{"compound": "Co2ScTi", "space_group": "P4/mmm", "method": "DFT-r2SCAN", "formation energy [eV/atom]": -0.34}
{"compound": "Cu2InGaSe4", "space_group": "I-4", "system": "electrons", "method": "HSE06+SOC", "thermoelectric power (TEP) at 900 K with doping of 1e+18 per cubic centimetre [μV/K]": -357, "thermoelectric power (TEP) at 900 K with doping of 1e+19 per cubic centimetre [μV/K]": -177, "thermoelectric power (TEP) at 900 K with doping of 1e+20 per cubic centimetre [μV/K]": -63}
{"compound": "příbramite (CuSbSe2)", "system": "point defect Te(Sb), growth conditions giving the lowest defect formation energy", "method": "r²SCAN+rVV10 with HSE06 band edges", "formation energy in the +1 charge state with the Fermi level at the valence band maximum [eV]": 0.26, "formation energy in the 0 charge state with the Fermi level at the valence band maximum [eV]": 0.91, "formation energy in the -1 charge state with the Fermi level at the valence band maximum [eV]": 1.57}
{"compound": "Ag4Ga2La(1 5 0) surface", "space_group": "Cmmm", "method": "DFT-r2SCAN", "vacuum work function [eV]": 3.94}
{"compound": "Bi2F11Zr", "space_group": "Ibam", "method": "DFT-r2SCAN", "density of electronic states at ε_F [per eV per atom]": 0.23}
{"compound": "SiTe4Zn2", "space_group": "I-4", "method": "r²SCAN+rVV10 with the gap of HSE06, with independent particles", "max. principal optical refractive index extrapolated to zero photon energy": 2.97, "effective single-oscillator energy [eV]": 4.4}
{"compound": "Ba2CuO6Pt", "space_group": "P-3m1", "method": "DFT-HSE06", "computed E_gap [eV]": 0.42}
{"compound": "In3MgSn4", "space_group": "P4/mmm", "method": "DFT-r2SCAN", "electronic density of states N(E_F) with SO coupling [per eV per atom]": 0.43}
{"compound": "La2O2Te", "space_group": "I4/mmm", "method": "BLYP", "length of lattice vector a [Å]": 4.199, "lattice parameter c [Å]": 13.503, "expt.": "a = 4.12, c = 13.1 Å (tetragonal)"}
{"compound": "Al2O3", "space_group": "Pna21", "system": "(010) surface, ending in O over half a plane of O and Al", "method": "DFT-r2SCAN", "occupied surface-state energy relative to the VBM [eV]": 1.07, "energy separation of unfilled surface states below the conduction-band bottom [eV]": 1.42, "scalar surface stress ½ Tr f (positive if tensile) [N/m]": 1.6}
{"compound": "Ga2InSb3", "space_group": "Cc", "system": "point defect Si(Ga), under growth conditions most conducive to the defect, on the 4a site at (0.0, 0.42, -0.0)", "method": "r²SCAN+rVV10 with HSE06 band edges", "energy of defect formation with the Fermi level at the gap centre [eV]": 0.69}
{"compound": "MnMoNbTi", "space_group": "F-43m", "method": "DFT-r2SCAN", "average net Bader charge per Ti atom [e]": 1.17, "average net Bader charge per Nb atom [e]": 0.37, "average net Bader charge per Mo atom [e]": -1.04, "average net Bader charge per Mn atom [e]": -0.49}
{"compound": "chalcopyrite As2SnZn", "space_group": "I-42d", "system": "point defect Mn(Sn), substituted fraction x = 1/10", "method": "OFR2", "remark": "doubtful: it includes the strain energy of another functional's geometry", "ΔE_sub [eV]": 0.92}
{"compound": "CsCl-type AlPd(1 1 0) surface", "system": "outermost layer AlPd, subsurface AlPd", "method": "DFT-r2SCAN", "scalar surface stress ½ Tr f (positive if tensile) [N/m]": 3.1}
{"compound": "Cu2MgS4Si", "space_group": "I-42m", "method": "DFT-PBEsol", "K_0 [GPa]": 84}
{"compound": "Nb3Ti5", "space_group": "Pmm2", "method": "DFT-r2SCAN", "fractional change in magnetic moment per fractional change in volume": 2.80, "hydrostatic bulk modulus [GPa]": 120}
{"compound": "Ag2BaGeTe4", "space_group": "I222", "method": "r²SCAN+rVV10", "net magnetization [μB/atom]": 0.00}
{"compound": "Se2Si", "space_group": "Ibam", "system": "under 6 GPa", "method": "PET-OMat-S+D3(BJ) (machine-learned potential)", "remark": "doubtful: it relaxed to a cell whose proportions differ from the given one's by over 8%", "mean atomic volume [Å3/atom]": 21.6, "expt.": "Se2Si (Ibam) at ambient pressure: volume 28.28 Å³/atom (diffraction)"}
{"compound": "ordered Mg0.25Cd0.75Se0.75Te0.25", "space_group": "Pmm2", "system": "using the MgPb3Se3Te cell parameters", "method": "SCAN", "remark": "doubtful: the gap is so narrow that the bands may be crossed or inverted", "computed E_gap [eV]": 0.04}
{"compound": "Ag2HgS3SeSi", "space_group": "Cm", "method": "the study of doping limits (r²SCAN+rVV10, against HSE06's band edges)", "CBM energy minus n-type Fermi-level pinning energy [eV]": 0.49, "p-type dopability limit above the valence band edge [eV]": 0.20}
{"compound": "ordered Al0.25In0.25Ga0.5P0.25Sb0.75", "space_group": "P1", "method": "DFT-PBEsol", "mean atomic volume [Å3/atom]": 27.9}
{"compound": "C12H6N2O4Pb", "space_group": "Pmn21", "method": "r²SCAN+rVV10 and r²SCAN", "Fröhlich α (electrons)": 4.76, "conduction-band polaron binding energy [meV]": 124, "polaron mass for electrons [mₑ]": 5.7, "hole Fröhlich coupling constant": 5.17, "binding energy of the hole polaron [meV]": 137, "polaron effective mass m_p* (holes) [mₑ]": 8.1}
{"compound": "Ga9Pt2Y3", "space_group": "Immm", "method": "DFT-r2SCAN", "CIELAB lightness": 80, "color coordinate a*": 1, "CIELAB b* (+ yellow, − blue)": 0.00, "CIELAB chroma C*": 1}
{"compound": "ordered Zr0.5Ti0.5Fe2", "space_group": "F-43m", "method": "AM05", "remark": "doubtful", "mean atomic volume [Å3/atom]": 13.0}
{"compound": "O6SbScTi", "space_group": "P-31c", "system": "point defect Nb(Ti)", "method": "DD-RSH-CAM", "trap level E_t − E_v (+/0) [eV]": 4.34, "trap level E_t − E_v (0/−) [eV]": 5.57}
{"compound": "STi", "space_group": "P-6m2", "method": "r²SCAN+SOC", "remark": "The undoped crystal's own electrons and holes change the coefficient by 10 μV/K or more up to 10²⁰ per cm³ at 300 K, up to 10²¹ at 600 K and up to 10²¹ at 900 K, and the second set's often at heavier doping and lower temperature too. Those values hang on the overlap, and on giving electrons and holes the same relaxation time. r2SCAN can close a real gap. HSE06 gives these bands no gap", "intrinsic Seebeck coefficient at room temperature [μV/K]": 12, "intrinsic Seebeck coefficient at 600 K [μV/K]": 28, "intrinsic Seebeck coefficient at 900 K [μV/K]": 32}
{"compound": "Na2O3Se", "space_group": "P2_1/c", "method": "DFT-r2SCAN", "electron eff. mass (8° off the (100) normal) [mₑ]": 0.85, "m_e* at 8° from c [mₑ]": 2.4, "m_e*[010] [mₑ]": 2.9}
{"compound": "GeO4Sr2(0 1 0) surface", "space_group": "Fddd", "system": "thickness t = 5.2 Å", "method": "DFT-HSE06", "computed E_gap [eV]": 4.24}
{"compound": "AgRh2Zn3", "space_group": "Cmmm", "method": "DFT-r2SCAN", "maximum ρλ over the transport axes [×10⁻¹⁶ Ω m²]": 22.8}
{"compound": "AlCu2Pd(1 1 0) surface", "space_group": "F-43m", "system": "thickness t = 4.2 Å", "method": "TM", "D(E) averaged from about 0.2 eV below to about 0.2 eV above E_F [states/eV per atom]": 0.387}
{"compound": "CuNiO2", "space_group": "P6_3/mmc", "method": "DFT-r2SCAN", "average spin moment per Ni atom including induced moments [μ_B]": 1}
{"compound": "C24H20N2O6", "space_group": "P-1", "method": "r²SCAN+rVV10", "hole effective mass at 11 degrees from the direction perpendicular to the ab plane [mₑ]": 8.0, "hole effective mass at 12° from the b axis [mₑ]": 16}